Calculated properties

BaPbSn [P3m1] | HSE06 | theoretical least direct gap: 0.23 eV | theoretical band gap with spin-orbit coupling: 0.00 eV
LiCo2P3O10 [P21/m] | HSE06 | theoretical least direct gap: 4.69 eV
monoclinic GaTe [C2/m] | GW (G₀W₀@r²SCAN) | theoretical least direct gap: 1.95 eV | quasiparticle weight at valence top: 0.78 | quasiparticle weight at conduction bottom: 0.79 | theoretical band gap with spin-orbit coupling: 1.88 eV | theoretical least direct gap with spin-orbit coupling: 1.90 eV [lab value: band gap 1.64 eV (single crystal, 295 K, optical absorption), band gap 1.8 eV (monoclinic, direct)]
MgCo2V2O8 [C2/m] | HSE06 | theoretical least direct gap: 3.73 eV
InGa2AlO6 [P21/m] | r2SCAN | theoretical least direct gap: 3.03 eV
Mg$_{2}$Mn$_{2}$O$_{9}$Ta$_{2}$ [No. 165] | HSE06 | theoretical least direct gap: 4.56 eV | theoretical band gap with spin-orbit coupling: 4.28 eV
Na3PtGa3O8 [R-3m] | HSE06 | theoretical least direct gap: 4.57 eV | theoretical band gap with spin-orbit coupling: 4.23 eV | theoretical least direct gap with spin-orbit coupling: 4.40 eV
Ruddlesden-Popper barium orthostannate [No. 139] | HSE06 | theoretical least direct gap: 4.72 eV | theoretical band gap with spin-orbit coupling: 4.37 eV
VO2 [C2] | HSE06 | theoretical least direct gap: 2.23 eV | density: 4.03 g/cm³ | energy above competing phases: -35 meV/atom [lab value: VO2 (monoclinic, P21/c): density 4.65 g/cm³ (X-ray density)]
H$_{3}$LiSe$_{2}$ [No. 12] | HSE06 | theoretical least direct gap: 4.30 eV | theoretical band gap with spin-orbit coupling: 4.19 eV
baylissite (K$_{2}$Mg(CO$_{3}$)$_{2}$·4H$_{2}$O) | r²SCAN+rVV10 | theoretical least direct gap: 5.46 eV
B$_{2}$Na$_{2}$O$_{6}$Pt [No. 148] | HSE06 | theoretical least direct gap: 3.91 eV | theoretical band gap with spin-orbit coupling: 3.88 eV | theoretical least direct gap with spin-orbit coupling: 3.88 eV
trigonal bismuth fluoride | GW (G₀W₀@r²SCAN) | theoretical least direct gap: 8.02 eV | quasiparticle weight at valence top: 0.79 | quasiparticle weight at conduction bottom: 0.84 | theoretical band gap with spin-orbit coupling: 6.83 eV | theoretical least direct gap with spin-orbit coupling: 6.91 eV
BaZnMnTe3 [Cmcm] | HSE06 | theoretical least direct gap: 1.68 eV | theoretical band gap with spin-orbit coupling: 1.61 eV
AsGaSeSi [No. 156] | HSE06 | theoretical least direct gap: 1.83 eV | theoretical band gap with spin-orbit coupling: 1.44 eV
ordered Mg$_{0.2}$Zn$_{0.8}$Se [No. 156] | HSE06 | theoretical least direct gap: 2.57 eV
CF$_{2}$NO$_{2}$P [No. 82] | HSE06 | theoretical least direct gap: 7.85 eV | theoretical band gap with spin-orbit coupling: 7.83 eV
α-zinc diphosphate [No. 15] | r2SCAN | theoretical least direct gap: 4.72 eV
W2MoTe2Se2S2 [P3m1] | r²SCAN+rVV10 | theoretical least direct gap: 0.14 eV | theoretical band gap with spin-orbit coupling: 0.00 eV
orthorhombic C12H18AgN5O3S [Pmn21] | HSE06 | theoretical least direct gap: 4.57 eV | theoretical band gap with spin-orbit coupling: 4.50 eV
BiEu$_{4}$I$_{5}$ [No. 12] | HSE06 | theoretical least direct gap: 1.54 eV
AuBrRb$_{2}$ [No. 63] | HSE06 | theoretical least direct gap: 0.71 eV | theoretical band gap with spin-orbit coupling: 0.74 eV | theoretical least direct gap with spin-orbit coupling: 0.74 eV
antimony telluroiodide [No. 12], geometry: r2SCAN-rVV10 | HSE06 | theoretical least direct gap: 1.62 eV
15R-barium manganite | r²SCAN+U | theoretical least direct gap: 2.43 eV